First-principles data

In experiments on Cd (P63/mmc), the volume is 21.59 Å³/atom (diffraction). Calculations on hcp Cd [P63/mmc] with PBEsol yield a mean atomic volume of 21.0 Å³/atom. With r²SCAN, we obtain for tetragonal NiPdTe [P4/nmm, no. 129] a mean atomic volume of 16.9 Å³/atom. With PBEsol, we obtain for Pb4SnS5 [C2/m] a mean atomic volume of 25.3 Å³/atom. Calculations on trigonal MgCdS2 [P3m1, no. 156] with PBE+D3(BJ) yield a mean atomic volume of 23.6 Å³/atom. Experiment gives GeO2 (P42/mnm) a volume of 9.22 Å³/atom (diffraction). Calculations on rutile GeO2 [P42/mnm] with HSE06 yield a mean atomic volume of 9.3 Å³/atom. With r2SCAN+rVV10, we obtain for Hg3ReO6 [P-1] a mean atomic volume of 17.6 Å³/atom. Calculations on hexagonal Th2Os2I [P63/mmc, no. 194] with r2SCAN+rVV10 yield a mean atomic volume of 27.8 Å³/atom. When MgCl2 (R-3m) is measured, the volume is 21.88 Å³/atom (diffraction). Calculations on chloromagnesite (MgCl2) with optB86b-vdW yield a mean atomic volume of 22.3 Å³/atom. Calculations on rhombohedral NaN3 [R-3m, no. 166] (initial symmetry R-3m) with PET-OMat-S (machine-learned potential) yield a mean atomic volume of 15.2 Å³/atom. In experiments on ScAlCO (R-3m), the volume is 11.55 Å³/atom (293 K, diffraction). With r2SCAN+rVV10, we obtain for hexagonal ScAlCO [P63mc, no. 186] a mean atomic volume of 11.5 Å³/atom. With LDA, we obtain for MgAgBi [F-43m] a mean atomic volume of 23.6 Å³/atom. Calculations on rhombohedral ZnSnH6 [R-3m, no. 166] (pressurized to 20 GPa) with PBEsol yield a mean atomic volume of 6.6 Å³/atom. In the lab, TiH2 (I4/mmm) at ambient pressure shows a volume of 7.25 Å³/atom (diffraction). With LDA, we obtain for ε-TiH2 (pressurized to 6 GPa) a mean atomic volume of 6.6 Å³/atom. With r²SCAN, we obtain for rhombohedral YCu3Se3 [R-3, no. 148] a mean atomic volume of 19.8 Å³/atom. Calculations on hexagonal BaAlSi [P-6m2, no. 187] with r2SCAN+rVV10 yield a mean atomic volume of 27.6 Å³/atom. With PBE, we obtain for monoclinic GeAs2O4F2 [C2/c, no. 15] a mean atomic volume of 18.9 Å³/atom. In experiments on unstrained Ge (Fd-3m), the volume is 22.64 Å³/atom (298 K, diffraction). Calculations on alpha-Ge (ε_biax = -0.75% in the (001) plane) with Tersoff (force field) yield a mean atomic volume of 22.4 Å³/atom. Calculations on Zn3S2F2 [I-4m2] with PBE yield a mean atomic volume of 17.5 Å³/atom. With GFN1-xTB (tight binding), we obtain for cubic AlB3N4 [P-43m, no. 215] a mean atomic volume of 7.2 Å³/atom. When ZrCl3 (C2/m) is measured, the volume is 40.84 Å³/atom (diffraction). With r2SCAN+rVV10, we obtain for hexagonal ZrCl3 [P6322, no. 182] a mean atomic volume of 24.7 Å³/atom. Calculations on rhombohedral Hf2TiSb3 [R-3m, no. 166] with r2SCAN+rVV10 yield a mean atomic volume of 23.4 Å³/atom. With r²SCAN, we obtain for hexagonal ZrCuAuSn [P63mc, no. 186] a mean atomic volume of 18.6 Å³/atom. Experiment gives unstrained BN (F-43m) a volume of 5.91 Å³/atom (diffraction). Calculations on cubic BN [F-43m, no. 216] (ε_[110] = -2.4%, uniaxial) with TPSS yield a mean atomic volume of 5.8 Å³/atom. In the lab, SnSb (Fm-3m) shows a volume of 28.79 Å³/atom (diffraction). With r2SCAN+rVV10, we obtain for cubic SnSb [F-43m, no. 216] a mean atomic volume of 39.1 Å³/atom. With HSE06, we obtain for ThNF [Pmmn] a mean atomic volume of 16.2 Å³/atom. Calculations on B2 OsAl with LDA yield a mean atomic volume of 13.1 Å³/atom. With r2SCAN+rVV10, we obtain for orthorhombic Na2MgCl4 [Pbam, no. 55] a mean atomic volume of 21.7 Å³/atom. With AM05, we obtain for SrCaPd4P4 [Cmmm] a mean atomic volume of 16.8 Å³/atom. In the lab, PbTiO3 (P4mm) at ambient pressure shows a volume of 12.67 Å³/atom (158 K, diffraction). With PBEsol, we obtain for tetragonal PbTiO3 [P4mm, no. 99] (pressurized to 15 GPa) a mean atomic volume of 11.3 Å³/atom. With SCAN, we obtain for hexagonal ScC2 [P6/mmm, no. 191] a mean atomic volume of 8.4 Å³/atom. With r2SCAN+rVV10, we obtain for monoclinic RaThBr6 [Pc, no. 7] a mean atomic volume of 39.6 Å³/atom. With r²SCAN, we obtain for KGa4 [I4/mmm] a mean atomic volume of 21.4 Å³/atom.